{"compound": "monoclinic Cs2RbGdF6", "space_group": "P21/c, monoclinic", "method": "r²SCAN", "energy above the ground-state hull [meV atom⁻¹]": 0.0, "cohesive energy [eV per atom]": 4.67, "D_calc [g/cm³]": 4.53}
{"compound": "LaCuPb", "space_group": "P63mc", "system": "+0.75% biaxial strain in the (10-10) plane", "method": "r2SCAN+SOC", "calculated band gap [eV]": 0.00}
{"compound": "triclinic Mg4Au2Ga3", "space_group": "P-1, triclinic", "method": "r²SCAN", "volume-normalized absorption cross section of a small nanosphere in water (400–700 nm) [μm²/μm³]": 11, "volume-normalized absorption cross section of a small nanosphere in water (700–1350 nm) [μm²/μm³]": 2.8}
{"compound": "monoclinic ordered AgTe0.5S1.5", "space_group": "Cc, monoclinic", "system": "point defect H(i)", "method": "r2SCAN with HSE06 band edges", "remark": "further charges may be stable", "(+/−) level relative to the valence band maximum [eV]": 1.36, "(+/−) level's depth below the conduction band minimum [eV]": 0.92}
{"compound": "film of ZnTe (100) on CaS (100)", "method": "r2SCAN+rVV10", "work per unit area to separate the interface into two free surfaces [J/m2]": 0.462, "shortest nearest-neighbour distance across the interface [angstrom]": 2.37, "interface dipole barrier [eV]": 1.49}
{"compound": "TbHg3", "space_group": "P63/mmc", "method": "r²SCAN", "average atomic basin volume of terbium from Bader analysis [Å^3]": 17.6, "average atomic basin volume of mercury from Bader analysis [Å^3]": 25.3}
{"compound": "V2MnSi", "space_group": "Ama2", "method": "r²SCAN", "net magnetic moment μ [μ_B/atom]": 0.14}
{"compound": "cubic RhPd3", "space_group": "Pm-3m, cubic", "method": "r²SCAN", "interband ε2 at 0.5 eV": 76, "interband ε2 at 0.75 eV": 58, "interband ε2 at 1 eV": 44, "interband ε2 at 1.25 eV": 39, "interband ε2 at 1.5 eV": 31, "interband ε2 at 2 eV": 22}
{"compound": "film of VN (100) on Sr2Ta2O7 (010)", "method": "r2SCAN+rVV10", "shortest nearest-neighbour distance across the interface [angstrom]": 2.06, "interface dipole barrier [eV]": 0.59}
{"compound": "diamond-cubic Ge", "space_group": "Fd-3m", "system": "interstitial F next to interstitial F", "method": "HSE06", "E_bind (> 0 is attractive) for (F(i)–F(i))[0] formed from F(i)[−] + F(i)[+] [eV]": 0.95, "E_bind (> 0 is attractive) for (F(i)–F(i))[2−] formed from F(i)[−] + F(i)[−] [eV]": -0.16}
{"compound": "WSSe", "space_group": "Pnma", "system": "sheet, 3 layers", "method": "HSE06+D3(BJ)", "calculated band gap [eV]": 1.75, "experimental value": "WSSe (P3m1): optical gap 1.9 eV (film, 1 layer, 0 K, photoluminescence)"}
{"compound": "film of LiZn (111) on TaB2 (10-12), lattice match 4", "method": "r2SCAN+rVV10", "shortest nearest-neighbour distance across the interface [angstrom]": 2.16, "contact potential difference [eV]": -1.12}
{"compound": "Fe(PO4)F", "space_group": "C2/c", "system": "at 600 K", "method": "r2SCAN+U", "size of cubic forces relative to harmonic forces in per cent for classical thermal motion": 27, "percentage share of four-phonon interactions in the scattering of heat-conducting phonons": 25, "coherence contribution to lattice thermal conductivity in percent": 27}
{"compound": "GdBi3O4Cl4", "space_group": "P4mm", "system": "temperature: 300", "method": "r2SCAN+U+rVV10", "remark": "without scattering by spins", "lattice thermal conductivity along the most conductive direction at 300 K (BTE, r2SCAN+U) [W m⁻¹ K⁻¹]": 4.51, "κl,avg (300 K, isotopically pure, BTE, r²SCAN+U) [W m⁻¹ K⁻¹]": 3.34, "κph,a (300 K, r2SCAN+U BTE) [W m⁻¹ K⁻¹]": 4.51, "lattice contribution to the thermal conductivity along b at 300 K (Peierls–Boltzmann equation, r2SCAN with a Hubbard U correction) [W m⁻¹ K⁻¹]": 4.51, "phonon thermal conductivity in the c direction at 300 K from the BTE with r2SCAN+U force constants [W m⁻¹ K⁻¹]": 0.91}
{"compound": "MgGaAlTe4", "space_group": "I-4", "method": "r2SCAN+rVV10", "shear modulus [GPa]": 17.0, "Young's modulus of elasticity [GPa]": 43.2, "negative ratio of transverse to axial strain": 0.27, "D_calc [g/cm³]": 4.66, "bulk modulus [GPa]": 31.5, "A^U": 1.2}
{"compound": "film of ZrSiS (001) on tetragonal GeO2 (100)", "method": "r2SCAN+rVV10", "remark": "this method failed a lab check: work of separation", "work per unit area to separate the interface into two free surfaces [J/m2]": 0.27}
{"compound": "orthorhombic Ca2Pd4Ge3", "space_group": "Cmce, orthorhombic", "method": "r²SCAN", "(ρλ)_max (worst transport axis) [×10⁻¹⁶ Ω m²]": 17.6}
{"compound": "monoclinic Al5N3As2", "space_group": "C2, monoclinic", "method": "TASK", "remark": "doubtful", "electron effective mass m* [m0]": 0.29}
{"compound": "LaAm3N4", "space_group": "Cmmm", "method": "r²SCAN", "local magnetic moment on La [μ_B]": 0.08}
{"compound": "As41Te59 glass (at.%)", "method": "r2SCAN+rVV10", "remark": "a learned potential made the glass; this method failed its lab check; its conductivities tend to be low", "AF thermal conductivity at 300 K [W m⁻¹ K⁻¹]": 0.129, "thermal diffusivity α at 300 K [mm²/s]": 0.105}
{"compound": "tetragonal ordered Ba0.5Sr0.5Te", "space_group": "P4/mmm, tetragonal", "system": "+2% uniaxial strain along [001]", "method": "M06", "calculated band gap [eV]": 3.03}
{"compound": "PdPtTe3", "space_group": "R-3", "method": "r2SCAN+rVV10", "(ρλ)_max (worst transport axis) [×10⁻¹⁶ Ω m²]": 23.1}
{"compound": "orthorhombic Ca2Ni2RhGe2", "space_group": "Pmma, orthorhombic", "method": "r²SCAN", "(ρλ)_max (worst transport axis) [×10⁻¹⁶ Ω m²]": 70.0}
{"compound": "tetragonal MnFe2SnN", "space_group": "P4/mmm, tetragonal", "method": "r²SCAN", "interband ε2 at 0.5 eV": 35, "interband ε2 at 0.75 eV": 23, "interband ε2 at 1 eV": 23, "interband ε2 at 1.25 eV": 25, "interband ε2 at 1.5 eV": 25, "interband ε2 at 2 eV": 21}